EuNiO3 (Pnma): theory against experiment

Bulk modulus: measured: 195 GPa (distorted perovskite, refined as orthorhombic Pbnm, 8 K, synchrotron powder XRD) | calculated: GGA-PBE 166 GPa